Formula	Symmetry	Case	measured	Theory	Remark	Result
La3ONS2	C2/m	sulfur-on-oxygen antisite defect	-	r2SCAN with HSE06 band edges	-	no-phonon line energy for electron trapping by the defect in charge state +1 2.36 eV; relaxation energy for electron capture in charge state +1 0.39 eV; ⟨ħω⟩ (e⁻ capture, initial q = +1) 39 meV; S (Huang–Rhys, lower bound) for e⁻ capture at q = +1 9.8; classical barrier height Eb for radiationless electron capture at defect charge +1 2.53 eV; PL band maximum ħω_max for radiative capture of a CBM electron in charge state +1 1.98 eV
Cu2GeTe2Se	Imm2	-	-	r2SCAN+rVV10	-	G 25.4 GPa; Young modulus 67.0 GPa; Poisson's ratio 0.32; calculated density 6.00 g/cm3; hydrostatic bulk modulus 61.6 GPa; universal anisotropy 0.97
NaBaPuCl6	P-31c	-	-	r2SCAN+U	-	magnitude of the spin contribution to the plutonium magnetic moment in the presence of SOC 4.56 Bohr magnetons; net spin moment with SOC 4.85 μB per formula unit
MnPd4	I4/m	-	-	DFT (r2SCAN)	-	volume per atom 15 Å^3/atom
K6TeCl4	Cmcm	-	-	r2SCAN+rVV10	-	shortest K–Cl bond length 3.04 Å; shortest K–Te bond length 3.35 Å
Mg2GaPN4	Pmn2_1	-	-	hybrid DFT (HSE06)	-	calculated energy gap 4.1 eV
CoGa2Al(001) surface	Cmcm	terminated by Ga over CoAl	-	DFT (r2SCAN)	-	on-site magnetic moment μ of the outermost Co atoms 0.75 Bohr magnetons
SrFeO3	C2221	-	-	r2SCAN+U	-	volume per atom 12 Å^3/atom
La2HfN2S2	I4/mmm	n-type carriers	-	HSE06+SOC	-	peak thermoelectric power factor per relaxation time at 300 K 8.0 ×10¹⁰ W/(m K² s); peak thermoelectric power factor per relaxation time at 600 K 22 ×10¹⁰ W/(m K² s); peak thermoelectric power factor per relaxation time at 900 K 37 ×10¹⁰ W/(m K² s)
K3Er(SO4)3	Pc	-	-	r2SCAN shifted to the HSE06 gap	-	static refractive index n(0) 1.57; ε_inf 2.46; refractive index n (λ = 589 nm) 1.58; static electronic birefringence 0.009; optical anisotropy Δn (589 nm) 0.010; Abbe number 80
InTeBr	P2_1/c	-	-	r2SCAN+rVV10 shifted to the HSE06 gap	-	index of refraction at 589 nm approximately perpendicular to the bc-plane 2.58; RI at 589 nm (3° from the c axis) 2.75; refractive index at 589 nm for light polarized along b 2.78
cubic ReO3	-	-	-	DFT (r2SCAN)	-	reflectance (λ = 450 nm) 9 %; reflectance (λ = 550 nm) 58 %; reflectance (λ = 633 nm) 88 %; reflectance (λ = 650 nm) 89 %
AgV3O8	P2_1/m	n-type carriers	-	HSE06+SOC	-	thermoelectric power (TEP) at 600 K with doping of 1e+18 per cubic centimetre -740 μV K⁻¹; thermoelectric power (TEP) at 600 K with doping of 1e+19 per cubic centimetre -542 μV K⁻¹; thermoelectric power (TEP) at 600 K with doping of 1e+20 per cubic centimetre -343 μV K⁻¹; thermoelectric power (TEP) at 600 K with doping of 1e+21 per cubic centimetre -142 μV K⁻¹
La6SbAs2P3	C2/m	-	-	hybrid DFT (HSE06)	-	calculated E_gap with SO coupling 0.00 eV
MoB	I4_1/amd	biaxial ε∥ = +0.8%, (100) plane	unstrained MoB (I41/amd): volume = 10.23 Å³/atom (diffraction)	r2SCAN+rVV10+SOC	-	volume per atom 10 Å^3/atom
TiO2 (100) [P4_2/mnm]/ZnSe (100) junction	-	-	-	r2SCAN+rVV10	-	interfacial work of separation 0.277 J/m2; minimum interfacial distance 2.09 Å; interface dipole potential step ΔV -0.151 eV
amorphous 57.1TiO2–14.9Ta2O5–23.8GeO2–4.2Nb2O5 (mol%)	-	-	-	r2SCAN+rVV10	a learned potential made the glass; this method failed its lab check; its conductivities tend to be low	thermal conductivity at 300 K from Allen-Feldman theory 0.831 W/mK; thermal diffusivity α at 300 K 0.355 mm²/s
Ta5Se2	I4/mmm	-	-	optB86b-vdW	-	calculated density 13.43 g/cm3; decomposition energy (negative if stable) 3 meV per atom; Fermi-level density of states 0.64 per eV per atom
ordered Ba0.5Sr0.5Pb2	P2/m	superlattice with a 1 + 1 repeat	-	DFT (PBEsol)	-	volume per atom 35 Å^3/atom
LiSrBS3	Pnma	-	-	DFT (r2SCAN)	-	m*h,b 0.68 m₀; a-axis hole mass mh,a 5.0 m₀; effective hole mass along the crystallographic c axis 6.6 m₀
Tm5Sb3	P6_3/mcm	-	-	r2SCAN+rVV10	-	Tm 5d contribution to N(EF) in states per eV per Tm atom 0.94; Sb 5s contribution to N(EF) in states per eV per Sb atom 0.008; Sb 5p contribution to N(EF) in states per eV per Sb atom 0.094
La2ZnGa	Fm-3m	-	-	DFT (r2SCAN)	-	reflectance (λ = 450 nm) 62 %; reflectance (λ = 550 nm) 62 %; reflectance (λ = 633 nm) 59 %; reflectance (λ = 650 nm) 60 %
β-InSe	-	-1% uniaxial strain parallel to [1-100]	-	r2SCAN+D3(BJ)	-	lowest zone-center optical phonon frequency (negative if imaginary) 16.39 cm⁻¹
FrAuI2Cl	I4/mmm	-	-	hybrid DFT (HSE06)	-	volume per atom 42 Å^3/atom